Computed values

PBE+D3(BJ) predicts that an Al_Ga^{0} center (site 3 of 3) in rhombohedral AlGa3O6 (R3) (40-atom supercell) has a computed largest eigenvalue gap in the neighborhood of the Fermi level of 3.016 eV and a computed occupied-unoccupied gap of 3.016 eV. As measured, Al0.5Ga1.5O3 (alloy, monoclinic beta, C2/m) has a band gap of 5.15 eV (film, XPS energy loss onset).
r²SCAN+rVV10 predicts that monoclinic ZrSF2 (C2/m) has a ρ_calc of 4.00 g/cc, an energy relative to competing phases of 121 meV/atom and a cohesive energy (E_coh) of 5.82 eV per atom.
GGA-PBEsol gives LiMn4O8 (R-3m) (+2% uniaxial strain along [0001]) a max. atomic spin moment ms of 2.313 Bohr magnetons, a strain energy per atom of 0.667 meV/atom and an axial stress under uniaxial loading (tensile positive) of 0.673 GPa.
GGA-PBEsol predicts that rhombohedral TaSiB2 (R-3m) has a lowest optical phonon frequency at Γ (imaginary shown as negative) of 145.2 cm⁻¹.
r²SCAN+D4 predicts that monoclinic C2N2SBr2 (P2_1/m) has a ρ_calc of 2.67 g/cc and an energy relative to competing phases of 292 meV/atom.
r²SCAN gives LuZnIn (P-62m) a ρ_calc of 9.35 g/cc, a cohesive energy (E_coh) of 3.19 eV per atom and an electronic density of states at the Fermi level N(EF) of 0.24 per eV per atom.
r²SCAN, of the electrons alone, at long wavelengths gives monoclinic BeOHF (Cc) a refractive index (RI) of 1.439 and an optical anisotropy Δn of 0.016.
GGA-PBEsol predicts that hexagonal scandium nitride (P6_3mc) (using the GaN cell parameters) has a computed energy band gap of 2.73 eV. In the lab, unstrained ScN (rock salt, Fm-3m) shows a band gap of 1.2 eV (ARPES).
DFT-LDA predicts that cubic CdAg2Mg (Fm-3m) (using the MgAg2Zn cell parameters) has a near-Fermi-level density of states (DOS, window half-width ≈ 0.2 eV) of 0.239 states/eV per atom and an average band velocity magnitude at EF of 14.17 10⁵ m/s.
GGA-PBEsol gives orthorhombic RhOsAs2 (Pmn2_1) a formation energy per atom of -0.20 eV per atom.
PBEsol with the coupling to phonons gives orthorhombic NiMg2La (Cmcm) a linear specific heat coefficient of 8.58 mJ/(mol K²).
r²SCAN, of the electrons alone, at long wavelengths predicts that orthorhombic La2NCl3 (Ibam) has a refractive index (RI) of 2.021 and an optical anisotropy Δn of 0.101.
GGA-PBEsol predicts that wurtzite AlN (P63mc) (-0.5% biaxial strain in the (10-10) plane) has a c of 4.964 Å, a ρ_calc of 3.270 g/cc, a mean nearest-neighbour distance of 1.888 Å, a minimum first-shell coordination distance d_min of N of 1.888 Å, a distance from nitrogen to the furthest atom in its first coordination sphere of 1.899 Å and a lattice strain perpendicular to the (10-10) planes of 0.325 %. When unstrained AlN (P63mc) is measured, a = 3.112, c = 4.98 Å. When unstrained AlN (point group 6mm, P63mc) is measured, the density is 3.26 g/cm³.
rev-vdW-DF2 predicts that ThSe2 (Amm2) has a computed energy band gap of 0.34 eV.
r²SCAN predicts that monoclinic NaK2SbS3 (Cc) has a total magnetic moment per atom of 0.00 μB/atom.
SevenNet-0 (machine-learned potential) predicts that trigonal palladium ditelluride (P-3m1) (-0.8% (0001) biaxial strain) (remark: without LO-TO splitting) has a highest phonon wavenumber at q = 0 (without LO–TO splitting) of 125 cm⁻¹.
r²SCAN+rVV10 predicts that hexagonal SnCu (P-6m2) has a computed energy band gap of 0.00 eV.
r²SCAN+rVV10 gives monoclinic Al4Hg5Ag2Se12 (P2_1) a formation energy per atom of -0.56 eV per atom.
r²SCAN with spin-orbit coupling predicts that rhombohedral SnPbK2O3 (R3) has a r²SCAN single-axis weight of the spin polarisation at the bottom of the conduction band of 100 %, a fraction of the valence-band-edge spin texture along a single axis (r2SCAN) of 50 % and a valence-band-edge valley splitting calculated with r²SCAN of 0.000 meV.
r²SCAN gives orthorhombic Os4Re4Nb7Ta5 (Pmmm) a ρ_calc of 15.53 g/cc, an energy relative to competing phases of 11 meV/atom, a cohesive energy (E_coh) of 7.75 eV per atom and an electronic density of states at the Fermi level N(EF) of 0.34 per eV per atom.
GGA-PBE gives Zr2Ir2Si (C2/m) a ρ_calc of 11.20 g/cc, an energy relative to competing phases of 135 meV/atom, a cohesive energy (E_coh) of 7.22 eV per atom and an electronic density of states at the Fermi level N(EF) of 0.61 per eV per atom.
r²SCAN gives scrutinyite (lead dioxide) a formation energy per atom of -0.96 eV per atom. As measured, it has a formation enthalpy of -63.2 kcal/mol (α, 298 K).
r²SCAN predicts that Ba2PdH4 (Pnma) has a total magnetic moment per atom of 0.00 μB/atom.
DFT-LDA gives MgCu2-type Fe2Zr an attenuation length at a wavelength of 30.4 nm from time-dependent DFT of 10.2 nm, an attenuation length at a wavelength of 58.4 nm from time-dependent DFT of 11.0 nm, a TD-DFT reflectivity R at λ = 30.4 nm of 2.64 % and a TD-DFT reflectivity R at λ = 58.4 nm of 8.9 %.